DFT results

| Crystal | Space group | System | Theory | Remark | Result | experiment |
|---|---|---|---|---|---|---|
| amorphous Si88Zr12 oxynitride with 78% N | - | - | r2SCAN+rVV10 | a learned potential made the glass | k_min(300 K) in the Cahill-Pohl model 1.5 W/m·K; Cahill–Pohl κ_min in the high-temperature limit 2.0 W/m·K; vL 8.75 km/s; vT 4.93 km/s | - |
| Pb2CuCl6 | P21/c | - | r2SCAN+rVV10 | - | μ0M 0.053 T | - |
| Cr1 Ga1 S3 | Pnma, #62 | at 300 K | DFT-r2SCAN | - | third-order force as a percentage of the second-order force for classical thermal displacements 16; percentage contribution of four-phonon processes to the scattering of heat-carrying phonons 5; percentage contribution of tunneling to thermal conductivity 1 | - |
| non-crystalline Al0.39B0.22Ca0.2Si0.19O1.5 | - | - | r2SCAN+rVV10 | a learned potential made the glass | mass density (ρ) 2.71 g/cm3 | - |
| tungstenite (tungsten disulfide) | P6_3/mmc, #194 | +0.75% biaxial strain in the (0001) plane | MACE-MPA-0+D3(BJ) (machine-learned potential) | - | strain-induced change in total energy 1.942 meV/atom; mean biaxial stress (tension positive) 2.271 GPa | - |
| Ga2 Mo1 Ti5 | P-4m2, #115 | - | DFT-r2SCAN | - | imaginary part of the dielectric constant due to interband transitions at 0.5 eV 94; imaginary part of the dielectric constant due to interband transitions at 0.75 eV 59; imaginary part of the dielectric constant due to interband transitions at 1 eV 44; imaginary part of the dielectric constant due to interband transitions at 1.25 eV 35; imaginary part of the dielectric constant due to interband transitions at 1.5 eV 27; imaginary part of the dielectric constant due to interband transitions at 2 eV 24 | - |
| KICl2 | P21/c | - | r2SCAN+rVV10 | - | energy offset between the first and second valence bands 0.00 eV | - |
| Cu2 Ge1 K2 S4 | P2/c, #13 | - | r2SCAN + SOC | - | Seebeck coefficient S of the undoped material at 900 K -634 μV K⁻¹ | - |
| CuAu-ordered CuAlSe2 | P-4m2 | - | DFT-r2SCAN | - | upshift of the highest-wavenumber Raman line at 1% compressive linear strain 11.2 cm⁻¹ | - |
| Fe1 Ir2 | Cm, #8 | - | DFT-r2SCAN | - | stiffness coefficient c11 488 GPa; stiffness coefficient c12 166 GPa; stiffness coefficient c13 198 GPa; stiffness coefficient c22 539 GPa; stiffness coefficient c23 186 GPa; stiffness coefficient c33 480 GPa | - |
| As2 Ga5 N2 P1 | R3m, #160 | (11-20) facet, 5.5 Å film | DFT-r2SCAN | doubtful: the cell's symmetry or starting geometry may have kept it from a lower structure | computed Eg^dir 0.899 eV | - |
| C3 Mo2 Ta2 | C2/m, #12 | (201) facet | DFT-r2SCAN | - | surface energy σ 2.12 J/m² | - |
| amorphous Si3N4 | - | interstitial Pt, mean over sites | DFT-HSE06 | this method missed its lab check in oxides; a learned potential made the glass | E_vert(-1→0) referenced to the valence band maximum 2.28 eV; vertical transition level (-1 → 0), depth below the conduction band minimum 1.96 eV | - |
| Mn1 Ru2 Y2 | Immm, #71 | - | DFT-r2SCAN | - | stiffness coefficient c44 28.0 GPa; stiffness coefficient c55 43.8 GPa; stiffness coefficient c66 40.6 GPa | - |
| Y3Ga5O12 (yttrium gallium garnet) | Ia-3d, #230 | - | DFT-HSE06 | - | volume 11.6 A^3/atom | volume = 11.55 Å³/atom (diffraction) |
| monoclinic TaAs2(20-1)/cubic NiSi2(111) | - | - | r2SCAN+rVV10 | - | work of separation (WoS) 1.59 J/m²; shortest nearest-neighbour distance across the interface 2.37 Å; work function difference (TaAs2 minus NiSi2) 0.77 eV | - |
| Pd1 Pt2 Y1 | P4/mmm, #123 | (101) facet | DFT (LDA) | - | surface energy σ 2.14 J/m² | - |
| Ge1 H2 Os1 Pu1 | Cmcm, #63 | - | DFT-r2SCAN | - | Fermi-level DOS including spin-orbit effects 0.37 per eV per atom | - |
| Mo1 O6 Sr2 Zn1 | C2/m, #12 | - | DFT-r2SCAN | - | enthalpy of formation -2.59 eV atom⁻¹ | - |
| Bi2 La2 P1 Sb1 Y2 | P2/m, #10 | - | DFT-r2SCAN | - | cell length a 7.762 Å; unit-cell edge length b 4.437 Å; lattice parameter c 7.786 Å; calculated density 6.752 g/cm3; average nearest-neighbour interatomic distance 3.105 Å; cell angle beta (conventional cell) 109.7 degrees | - |
| Al1 Rh2 V1 | P4/mmm, #123 | - | DFT-r2SCAN | - | Rh 4d partial density of states at the Fermi level per eV per Rh atom 0.30; V 3d partial density of states at the Fermi level per eV per V atom 0.94; Al 3p partial density of states at the Fermi level per eV per Al atom 0.098 | - |
| Er3 In1 N1 | Pm-3m, #221 | - | DFT-r2SCAN | - | colour parameter L* 78; a* (CIELAB colour) -2; b* (CIELAB color) 5; CIELAB chroma C* 5 | - |
| Cr4 In1 Ni1 S8 | F-43m, #216 | - | DFT-r2SCAN | - | total magnetic moment per atom 0.00 μ_B/atom | - |
| Co3 Cu2 Ni1 Pt6 | C2/m, #12 | - | DFT-PBEsol | - | excess enthalpy over a mechanical mixture of R-3m CoPt2Cu and R-3m CoPt2Ni 6.543 meV/atom; Poisson's ratio (Voigt–Reuss–Hill average) 0.309; longitudinal wave speed cL in a polycrystal 4.899 km/s; polycrystalline shear wave velocity 2.573 km/s; Debye characteristic temperature from elastic data 362.8 K | - |